| formula | space group | system | functional | remark | result | experiment |
|---|---|---|---|---|---|---|
| AgSn intermetallic | I41/amd | - | PET-OMAD-S (machine-learned potential) | - | min. optical phonon freq. at Γ (imag. as negative) 31.71 cm⁻¹ | - |
| YScIn2N4 | Cm | (010) surface, 6.6 Å film | GGA-PBE | - | CBM depth below vacuum 3.74 eV | - |
| CdH2O2 | P-3m1 | (0001)-plane biaxial strain: -1.6% | DFT-LDA | - | average electron effective mass 0.31 m_0 | - |
| LiAgBr2 | R-3m | - | r2SCAN meta-GGA | - | ion-clamped dielectric constant (r²SCAN) 4.04 | - |
| Br4ClO3Y | Pc | - | r2SCAN+rVV10 | - | magnetization M 0.00 μB/atom | - |
| Li4TiO4 | Cmcm | +1% uniaxial strain along [001] | GGA-PBE | - | lattice parameter a 7.944 Å; b-axis lattice constant 7.424 Å; unit cell dimension c 6.234 Å; crystal density 2.523 g/cm^3; avg. NN distance r_NN 1.896 Å; distance from titanium to the closest atom in its first coordination shell 1.837 Å | - |
| CN2Nb3 | I4/mmm | - | PET-OMat-S (machine-learned potential) | without LO-TO splitting | highest Γ-point phonon frequency 659 cm⁻¹ | - |
| Hf2Li | I4/mmm | - | GGA-PBEsol | - | average volume per atom 20.4 Å³/atom | - |
| AsClHg3S4 | P63mc | - | HSE06+D3 | - | theoretical E_gap 2.26 eV | band gap 2.41 eV (optical absorption) |
| thallium gold bromide (TlAuBr4) | I4/mcm | - | r2SCAN meta-GGA | - | ion-clamped dielectric constant (r²SCAN) 5.78 | - |
| barium strontium titanium oxide (BaSrTi2O6) | Fm-3m | - | HSE06 hybrid DFT | - | theoretical E_gap 3.31 eV | Ba0.5Sr0.5TiO3 (alloy, Pm-3m): optical gap 3.96 eV (film) |
| CuHS | P-3m1 | - | HSE06 hybrid DFT | - | theoretical E_gap 1.27 eV | - |
| Cl6GeK2 | I4/m | - | DD-r2SCANH with spin-orbit coupling | - | theoretical E_gap 4.82 eV | - |
| YNiGa2 | Cmcm | - | r2SCAN meta-GGA | - | crystal density 6.96 g/cm^3; energy relative to competing phases 14 meV/atom; energy of cohesion 4.31 eV per atom; electronic density of states at the Fermi level N(E_F) 0.36 per eV per atom | - |
| Ti2B5 | C2/m | - | GGA-PBE | - | crystal density 4.28 g/cm^3; energy relative to competing phases 45 meV/atom; energy of cohesion 6.84 eV per atom; electronic density of states at the Fermi level N(E_F) 0.13 per eV per atom | Ti2B5 (hexagonal, P63/mmc): density 4.63 g/cm³ (theoretical density) |
| manganese oxide (Mn2O3) | R-3 | double counting: following, kelvin: 600 | PBEsol+DMFT at 600 K, paramagnetic | - | gap in the paramagnetic DMFT spectral function 2.7 eV; largest persistent on-site moment along one axis in the paramagnetic DMFT solution 4.8 μB; largest DMFT instantaneous on-site magnetic moment (z component) 4.79 μB | Mn2O3 (ζ, perovskite, P-1): band gap 0.45 eV (direct) |
| Pb2Se2SnTe | I4/mmm | - | PET-MAD-S 1.6 (machine-learned potential) | - | polycrystalline shear modulus in the Voigt-Reuss-Hill approximation 13.36 GPa; VRH Young's modulus 36.37 GPa; elastic modulus C11 71.64 GPa; elastic modulus C12 46.47 GPa; elastic modulus C13 12.28 GPa; elastic modulus C33 107.7 GPa | - |
| lead gallium oxide (PbGa2O4) | Ama2 | - | r2SCAN+rVV10 | - | formation energy from the elements -1.87 eV per atom | - |
| MgNiAl2 intermetallic | Cmcm | - | r2SCAN meta-GGA | - | rigidity modulus 51 GPa; modulus of elasticity in tension 129 GPa | - |
| B8Ba3S16Yb | P422 | temperature: 300 | r2SCAN meta-GGA | - | lattice thermal conductivity along the most conductive direction at room temperature (BTE, r2SCAN) 15.03 W/m·K; isotopically pure average lattice thermal conductivity at room temperature (r2SCAN, BTE) 6.42 W/m·K; 4-phonon to total scattering rate ratio for heat-carrying modes (phonon BTE, r2SCAN, 300 K) 5 %; thermal-conductivity-weighted median phonon mean free path at room temperature from r2SCAN BTE calculations 13.5 nm | - |
| HfWS2Se2 | P3m1 | 1 + 1 superlattice | PBE+D3(BJ) | - | crystal density 7.888 g/cm^3; avg. NN distance r_NN 2.519 Å; lattice parameter a 3.385 Å; unit cell dimension c 12.40 Å; average distance d_avg from W to the 6 nearest atoms 2.508 Å; average distance d_avg from Hf to the 6 nearest atoms 2.573 Å | - |
| NaAu intermetallic | Fd-3m | lattice parameters set to NaIn values | DFT-LDA | - | DOS near E_F (about ±0.2 eV) 0.334 states/eV per atom; mean carrier speed at the Fermi energy 7.040 10⁵ m/s | - |
| rutile SnO2 | P42/mnm | at 3 GPa | PBE+SOC | - | hole conductivity effective mass (directional harmonic mean) 1.400 m_0 | - |
| strontium manganese tantalum oxide (Sr2MnTaO6) | I4/m | - | r2SCAN meta-GGA | - | average volume per atom 12.5 Å³/atom | - |
| indium gallium aluminum phosphide (In2GaAl2P5) | I-4m2 | - | r2SCAN+rVV10 | - | crystal density 3.79 g/cm^3; energy relative to competing phases 21 meV/atom; energy of cohesion 3.87 eV per atom | - |
| Cl12Cs4Ge3Mg | R3m | - | r2SCAN+rVV10 | - | lowest zone-centre optical mode frequency -32 cm⁻¹; max. Gamma-point phonon frequency (incl. LO/TO splitting) 318 cm⁻¹ | - |
| rocksalt MnSe | - | - | HSE06+D3 | - | theoretical minimum direct band gap 3.01 eV; crystal density 5.80 g/cm^3 | density 5.55 g/cm³ (288 K); MnSe (F-43m): band gap 3.4 eV (film) |
| HfSSe | C2/m | free-standing 2D crystal, layer number N = 1 | PET-OMat-S+D3(BJ) (machine-learned potential) | - | cleavage energy E_cl 0.39 J m⁻² | - |
| GdS | Fm-3m | - | GGA-PBEsol | not the ground state | elastic modulus C12 17.33 GPa; elastic modulus C44 30.63 GPa; maximum atom-resolved spin moment 6.657 μB; Poisson's ratio (Hill) 0.260; aggregate compressional wave velocity V_P 4.714 km/s; speed of sound (shear waves, polycrystal) 2.687 km/s | - |
| CaSn2Ge2 | P-3m1 | - | GGA-PBEsol | - | DOS near E_F (about ±0.2 eV) 0.278 states/eV per atom; free-carrier plasma energy averaged over all directions 4.248 eV; free-carrier plasma energy in the ab plane 4.753 eV; c-axis Drude plasma frequency 2.992 eV; directionally averaged resistivity–mean free path product 22.59 10⁻¹⁶ Ω m²; ρλ figure of merit for basal-plane transport 19.11 10⁻¹⁶ Ω m² | - |
| LuTaS2Se2 | Pm | sheet, 1 layer | PBE+D3(BJ) | - | cleavage energy E_cl 0.44 J m⁻² | - |
| Ba2O6PoTi | Fm-3m | - | HSE06 hybrid DFT | - | theoretical E_gap 3.36 eV | - |